## Zr-Ta metallic glass (37 at.% Ta, balance Zr)
r²SCAN results
remark: a learned potential made the glass
density (d): 9.637 g cm⁻³
mean coordination number: 12.453
mean bond length: 3.127 angstrom
formation energy E_f: 0.178 eV/atom

## GeSi (C2/m)
r²SCAN results
remark: without LO-TO splitting
top zone-centre optical mode: 495 cm-1
measured: Si0.5Ge0.5 (diamond-type random alloy, Fd-3m): highest zone-centre phonon = 490 cm⁻¹ (film, 300 K, Raman scattering)